DFT results

| Compound | Symmetry | System | Method | Result | measured |
|---|---|---|---|---|---|
| tetragonal LaCuSb<sub>2</sub> | P4/nmm, no. 129 | - | PBEsol + spin-orbit coupling | λ<sub>ep</sub> 0.37; relative contribution of the three lowest phonon branches to λ 32 %; critical temperature for superconductivity 0.00 K; anisotropic superconducting transition temperature 0.17 K; renormalized Sommerfeld coefficient γ<sub>0</sub>(1 + λ<sub>ep</sub>) 4.0 mJ/(K² mol of formula units); electronic density of states N(E<sub>F</sub>) for both spin directions 0.31 per eV per atom | superconducting temperature 1 K (by resistivity, magnetisation and heat capacity, on a single crystal), Sommerfeld coefficient 4.64 mJ/(mol K²) (by relaxation calorimetry, on a single crystal) |
| Ba2PtBiN | P4/mmm | - | r²SCAN+rVV10 | distance to the convex hull 47 meV atom⁻¹; cohesive energy (E<sub>coh</sub>) 4.47 eV atom⁻¹; DOS at the Fermi level 0.26 per eV per atom; bare electronic specific heat coefficient γ 3.05 mJ/(mol K²); density ρ 8.24 g/cm^3; formation enthalpy with spin-orbit coupling -0.882 eV atom⁻¹ | - |
| tetragonal HfFeGa<sub>5</sub> | P4/mmm, no. 123 | - | PBEsol+DMFT | Sommerfeld parameter γ 7.448 mJ/(mol K²) | - |
| cubic Cs<sub>2</sub>HgTeBr<sub>6</sub> | Fm-3m, no. 225 | - | r²SCAN+rVV10 | distance to the convex hull 95 meV atom⁻¹; cohesive energy (E<sub>coh</sub>) 2.44 eV atom⁻¹; DOS at the Fermi level 0.03 per eV per atom; bare electronic specific heat coefficient γ 0.8 mJ/(mol K²); density ρ 4.81 g/cm^3; formation enthalpy with spin-orbit coupling -1.068 eV atom⁻¹ | - |
| cubic RuPt<sub>3</sub> | Pm-3m, no. 221 | - | PBEsol+DMFT | Sommerfeld parameter γ 16.904 mJ/(mol K²) | - |
| hexagonal WRh<sub>3</sub> | P6<sub>3</sub>/mmc, no. 194 | - | r2SCAN | heat capacity at 50 K and constant volume 22.0 J/(mol K); heat capacity at 100 K and constant volume 61.2 J/(mol K); heat capacity at 200 K and constant volume 87.2 J/(mol K); heat capacity at 298 K and constant volume 94.0 J/(mol K); heat capacity at 600 K and constant volume 98.4 J/(mol K); heat capacity at 1000 K and constant volume 99.2 J/(mol K) | - |
| NaCl-type hafnium carbide (HfC) | - | - | r2SCAN | linear CTE α<sub>avg</sub> (300 K) 5.488 ppm/°C; heat-capacity-weighted average of the mode Grüneisen parameters at 300 K 1.656; C<sub>p</sub> at 300 K 38.04 J/(mol K); absolute entropy at 298.15 K 39.64 J/(mol K) | linear thermal expansion coefficient 6.3 10⁻⁶/K (polycrystal, 298 to 1273 K), heat capacity 37.4 J/(mol K) (B1), standard entropy 41.21 J/(mol K) (298 K) |
| tetragonal Ta<sub>2</sub>Co | I4/mcm, no. 140 | -0.8% strain applied along the [001] axis | PBEsol+DMFT | Sommerfeld parameter γ 5.751 mJ/(mol K²) | - |
| rhombohedral Mg<sub>4</sub>Pt<sub>3</sub> | R-3m, no. 166 | - | r2SCAN | distance to the convex hull 41 meV atom⁻¹; cohesive energy (E<sub>coh</sub>) 4.22 eV atom⁻¹; DOS at the Fermi level 0.30 per eV per atom; bare electronic specific heat coefficient γ 4.97 mJ/(mol K²); density ρ 9.31 g/cm^3; formation enthalpy with spin-orbit coupling -0.766 eV atom⁻¹ | - |
| tetragonal NbV<sub>4</sub>Fe<sub>5</sub> | P4/mmm, no. 123 | - | PBEsol+DMFT | Sommerfeld parameter γ 56.07 mJ/(mol K²) | - |
| trigonal Sr<sub>3</sub>SSe<sub>2</sub> | P-3m1, no. 164 | - | PBEsol | C<sub>p</sub> at 300 K 147.00 J/(mol K); absolute entropy at 298.15 K 231.18 J/(mol K); directionally averaged long-wavelength refractive index 2.289; birefringence n<sub>∥</sub> − n<sub>⊥</sub> relative to the optic axis -0.003 | - |
| Cu2AgAl | Pmmn | - | r2SCAN | distance to the convex hull 96 meV atom⁻¹; cohesive energy (E<sub>coh</sub>) 3.64 eV atom⁻¹; DOS at the Fermi level 0.31 per eV per atom; bare electronic specific heat coefficient γ 2.92 mJ/(mol K²); density ρ 8.00 g/cm^3 | - |
| HfNbN | P4/nmm | - | PBEsol+DMFT | Sommerfeld parameter γ 4.299 mJ/(mol K²) | - |
| trigonal Mo<sub>3</sub>VSe<sub>3</sub>Te<sub>5</sub> | P3m1, no. 156 | at 6 gigapascals | PBEsol+DMFT | Sommerfeld parameter γ 21.94 mJ/(mol K²) | - |
| RuIr2 | P-3m1 | - | r²SCAN, quasi-harmonic to first order, at constant pressure, with the electrons' part, if any | heat capacity at constant pressure at 300 K (r2SCAN) 74.1 J/(mol K) | - |
| orthorhombic Ag<sub>3</sub>Au<sub>4</sub> | Immm, no. 71 | - | r2SCAN | distance to the convex hull 1 meV atom⁻¹; cohesive energy (E<sub>coh</sub>) 3.26 eV atom⁻¹; DOS at the Fermi level 0.25 per eV per atom; bare electronic specific heat coefficient γ 4.06 mJ/(mol K²); density ρ 15.15 g/cm^3; formation enthalpy with spin-orbit coupling -0.070 eV atom⁻¹ | - |